Computed values

K₂PaWO₆ (No. 225) by r2SCAN meta-GGA => volume 14.3 Å³ per atom
La₂GeTaN₅ (No. 36) by r2SCAN meta-GGA => volume 13.8 Å³ per atom
elemental selenium (No. 221) by r2SCAN meta-GGA => volume 22.3 Å³ per atom [observed: Se (P21/c): volume 29.25 Å³/atom (150 K, diffraction)]
ZrIrZn (No. 62) by r2SCAN meta-GGA => volume 17.1 Å³ per atom